Computed values

crystal & space group & theory & result & measured \\
\hline
In2SrAs2 & P63/mmc, #194 & RPBE & stiffness matrix element C33 75.7 GPa; stiffness matrix element C44 24.6 GPa; stiffness matrix element C66 27.9 GPa & - \\
Ag2CdGeS4 & I-42m & DFT (r2SCAN) & stiffness matrix element C33 77.74 GPa; stiffness matrix element C44 19.91 GPa; Poisson's ratio (Voigt–Reuss–Hill average) 0.380; isotropic aggregate V_P 4.181 km/s; polycrystalline transverse sound velocity 1.840 km/s; elastic Debye temperature θ_D 217.5 K & - \\
cubic dimagnesium silicide & - & HSEsol & stiffness matrix element C33 128 GPa; stiffness matrix element C44 49.9 GPa; stiffness matrix element C66 49.9 GPa & C44 = 46.4 GPa (single crystal, 298 K, adiabatic) \\
CuNiTaSi2 & I-4m2, #119 & SG4 & stiffness matrix element C33 298.4 GPa; stiffness matrix element C44 89.53 GPa; Poisson's ratio (Voigt–Reuss–Hill average) 0.336; isotropic aggregate V_P 5.725 km/s; polycrystalline transverse sound velocity 2.845 km/s; elastic Debye temperature θ_D 405.5 K & - \\
inyoite (CaB3O3(OH)5·4H2O) & - & DFT (r2SCAN) & stiffness matrix element C33 48.1 GPa; stiffness matrix element C44 24.2 GPa; stiffness matrix element C66 15.0 GPa & - \\
HfTi5C3N3 & P4mm & DFT-PBEsol & stiffness matrix element C33 590.0 GPa; stiffness matrix element C44 186.8 GPa; Poisson's ratio (Voigt–Reuss–Hill average) 0.210; isotropic aggregate V_P 8.879 km/s; polycrystalline transverse sound velocity 5.381 km/s; elastic Debye temperature θ_D 821.0 K & - \\
PdYAs & P63mc, #186 & DFT-PBEsol & stiffness matrix element C33 130.2 GPa; stiffness matrix element C44 49.58 GPa; Poisson's ratio (Voigt–Reuss–Hill average) 0.315; isotropic aggregate V_P 4.753 km/s; polycrystalline transverse sound velocity 2.469 km/s; elastic Debye temperature θ_D 306.7 K & - \\
CuPd5 & P-62m, #189 & DFT-PBEsol & stiffness matrix element C33 299.4 GPa; stiffness matrix element C44 40.67 GPa; Poisson's ratio (Voigt–Reuss–Hill average) 0.386; isotropic aggregate V_P 4.726 km/s; polycrystalline transverse sound velocity 2.037 km/s; elastic Debye temperature θ_D 283.3 K & - \\
skutterudite cobalt triphosphide & - & rVV10 & stiffness matrix element C33 295 GPa; stiffness matrix element C44 108 GPa; stiffness matrix element C66 108 GPa & - \\
Zn2Cd2MgO5 & R3m, #160 & DFT-PBEsol & stiffness matrix element C33 212.8 GPa; stiffness matrix element C44 20.84 GPa; Poisson's ratio (Voigt–Reuss–Hill average) 0.388; isotropic aggregate V_P 5.223 km/s; polycrystalline transverse sound velocity 2.234 km/s; elastic Debye temperature θ_D 316.5 K & - \\
α-zirconium tungstate & - & r2SCAN0 & stiffness matrix element C33 166 GPa; stiffness matrix element C44 29.6 GPa; stiffness matrix element C66 29.6 GPa & C44 = 26.2 GPa (alpha, cubic, single crystal, 300 K, pulse-echo ultrasound) \\
MgAgAs-type PdErSb & - & LAK & stiffness matrix element C33 140 GPa; stiffness matrix element C44 53.1 GPa; stiffness matrix element C66 53.1 GPa & - \\
Zn3LaAg2 & P6/mmm, #191 & DFT-PBEsol & stiffness matrix element C33 165.5 GPa; stiffness matrix element C44 37.80 GPa; free-carrier plasma energy averaged over all directions 4.945 eV; basal-plane Drude plasma energy ħω_p 4.792 eV; c-axis Drude plasma frequency 5.237 eV; direction-averaged ρλ 13.04 10⁻¹⁶ Ω m² & - \\
Al4CoIr2 & R-3m, #166 & DFT-PBEsol & stiffness matrix element C33 278.2 GPa; stiffness matrix element C44 63.63 GPa; Poisson's ratio (Voigt–Reuss–Hill average) 0.319; isotropic aggregate V_P 5.556 km/s; polycrystalline transverse sound velocity 2.866 km/s; elastic Debye temperature θ_D 394.4 K & - \\
Pd5In & R32 & hybrid DFT (HSE06) & stiffness matrix element C33 254.4 GPa; stiffness matrix element C44 35.71 GPa; Poisson's ratio (Voigt–Reuss–Hill average) 0.377; isotropic aggregate V_P 4.347 km/s; polycrystalline transverse sound velocity 1.934 km/s; elastic Debye temperature θ_D 259.7 K & - \\
RhAl6Ge2 & P-62m & DFT-PBEsol & stiffness matrix element C33 168.3 GPa; stiffness matrix element C44 52.62 GPa; Poisson's ratio (Voigt–Reuss–Hill average) 0.259; isotropic aggregate V_P 6.143 km/s; polycrystalline transverse sound velocity 3.506 km/s; elastic Debye temperature θ_D 457.5 K & - \\